Calculated properties

Formula, Symmetry, Case, Functional, Remark, Result, observed
Ga2Ge2O7, C2/m, holes, HSE06 + spin-orbit coupling, -, thermopower at 900 K for a doping level of 1e+18 cm⁻³ 854 μV/K; thermopower at 900 K for a doping level of 1e+19 cm⁻³ 656 μV/K; thermopower at 900 K for a doping level of 1e+20 cm⁻³ 458 μV/K; thermopower at 900 K for a doping level of 1e+21 cm⁻³ 262 μV/K, -
dibarium titanate (Ba2TiO4), "P21/c, #14", H interstitial (H_{i}), r²SCAN with HSE06 band edges, -, (+/-) thermodynamic transition level above the valence band edge 3.81 eV; (+/-) thermodynamic transition level below the conduction band edge 1.93 eV, -
alpha-cadmium diphosphide, -, -, HSE06, -, theoretical VBM–CBM gap 2.13 eV, "CdP2 (P43212): band gap 2.02 eV (single crystal, 293 K)"
beta-K2SO4-type dibarium silicate, -, -, r2SCAN, -, "RMS atomic displacement (O, a axis, 298 K) 0.104 Å; rms displacement of O along the b axis at 298 K 0.118 Å; rms vibrational amplitude of oxygen in the c direction at 298 K 0.118 Å", -
BaCu(PO4)F, P212121, -, HSE06, -, theoretical VBM–CBM gap 3.96 eV, -
NiAgAl4, "P4/mmm, #123", -, HSE06, without LO-TO splitting, ω_max(Γ) 335 cm⁻¹, -
Tl3Mn2CrSe6, "C2/m, #12", -, r2SCAN, -, atomic volume 23.8 Å³ per atom, -
iridium(IV) fluoride (IrF4), "Fdd2, #43", -, r2SCAN, -, avg. on-site spring constant k of Ir 733 N/m; avg. on-site spring constant k of F 177 N/m, -
Mg4PoSe3, "R3m, #160", -, r²SCAN+rVV10, -, bulk modulus K 45 GPa, -
La2GeMoO8, "I-4, #82", free holes, HSE06 + spin-orbit coupling, -, thermopower at 900 K for a doping level of 1e+18 cm⁻³ 862 μV/K; thermopower at 900 K for a doping level of 1e+19 cm⁻³ 664 μV/K; thermopower at 900 K for a doping level of 1e+20 cm⁻³ 466 μV/K; thermopower at 900 K for a doping level of 1e+21 cm⁻³ 267 μV/K, -
FrK2TaO4, "I-42m, #121", -, PET-MAD-S 1.6 (machine-learned potential), -, bulk modulus K 37 GPa, -
RbBrF6, R-3m, electrons, HSE06 + spin-orbit coupling, "The electrons are so heavy that they may hop rather than move in bands, which the calculation assumes", thermopower at 900 K for a doping level of 1e+18 cm⁻³ -829 μV/K; thermopower at 900 K for a doping level of 1e+19 cm⁻³ -630 μV/K; thermopower at 900 K for a doping level of 1e+20 cm⁻³ -432 μV/K; thermopower at 900 K for a doping level of 1e+21 cm⁻³ -230 μV/K, -
Rb2TiSe3, "Cmcm, #63", -, r²SCAN+rVV10, -, electron effective mass 0.96 m₀, -
Sr3GeS4, "Pmn21, #31", -, r2SCAN, -, refractive index for light polarized along the a axis 2.338; refractive index nb (E ∥ b) 2.251; refractive index for polarisation parallel to the c-axis 2.255, -
BaNb2N4, "Cc, #9", -, r2SCAN, -, stiffness coefficient c11 80.0 GPa; stiffness coefficient c12 35.6 GPa; stiffness coefficient c13 54.0 GPa; stiffness coefficient c22 41.1 GPa; stiffness coefficient c23 17.9 GPa; stiffness coefficient c33 57.1 GPa, -
"PbF2 (111)/LaSeF (10-12) junction, coincidence cell 2", -, -, r²SCAN+rVV10, -, interfacial work of separation 0.987 J m⁻²; shortest distance across the interface 2.29 Å; interface dipole potential -0.270 eV, -